Within DD-RSH-CAM, Li$_{2}$Si$_{6}$O$_{13}$ [P$\bar{1}$, No. 2] is found to have a calculated excess of the least direct gap over the band gap by DD-RSH-CAM of 0.03 eV. Within r2SCAN, Na2Mg11Ga6 [R-3m] is found to have a volume of 21.5 Å³/atom. Within r2SCAN+rVV10, Nb4C2PCl2 [R3m] is found to have a density of 5.98 g/cm³, an energy above competing phases of 7 meV/atom, a cohesive energy of 6.49 eV/atom and a states at Fermi level of 0.29 per eV per atom. Within r2SCAN, Fe$_{2}$HfGe$_{2}$ [Pbcm, No. 57] is found to have a volume of 14.5 Å³/atom. cubic perovskite CsCaF3 [Pm-3m] was studied in PBEsol, where its lowest optical phonon at the zone centre (negative if imaginary) equals 85.86 cm⁻¹, its mean lattice thermal conductivity at 300 K equals 2.413 W/(m K) and its mean lattice thermal conductivity at 300 K with a single isotope of each element equals 2.424 W/(m K). As measured, ZnO (wurtzite, P63mc) at ambient pressure has a hole mass of 0.59 m_e. Within r2SCAN, B3 ZnO (at 12 GPa) is found to have a hole mass (harmonic mean over directions) of 0.533 m_e. TaReOsSi [F-43m] was studied in r2SCAN, where its net magnetic moment equals 0.00 μB/atom. Within PBEsol, ScInGaN3 [P3m1] (+2.25% biaxial strain in the (0001) plane, other dimensions held) is found to have a mean distance to the nearest neighbour of 2.238 Å, a shortest distance from Ga to its first shell of neighbours of 2.202 Å and a longest distance from Ga to its first shell of neighbours of 2.215 Å. TiAg$_{2}$BaS$_{4}$ [I$\bar{4}$2m, No. 121] was studied in r2SCAN, static, by perturbation theory, where its powder-averaged static d equals 86.24 pm/V and its largest static d for like polarisations equals 117.83 pm/V. Experimentally, SiS2 (I-42d) has a volume of 21.34 Å³/atom (diffraction). tetragonal SiS$_{2}$ [I$\bar{4}$2d, No. 122] was studied in vdW-DF-cx, where its volume equals 21.4 Å³/atom. Measurements on V2O5 (Pmmn) find a refractive index of 2.42. V$_{2}$O$_{5}$ [P$\bar{4}$m2, No. 115] was studied in r2SCAN, of the electrons alone, at long wavelengths, where its refractive index equals 2.423 and its birefringence equals 0.399. CaRuCdH6 [F-43m] was studied in r2SCAN, where its binding energy of a hydrogen-like donor equals 57.82 meV, its orbital radius of a hydrogen-like donor equals 6.2 Å and its static permittivity that screens a point charge equals 20.5.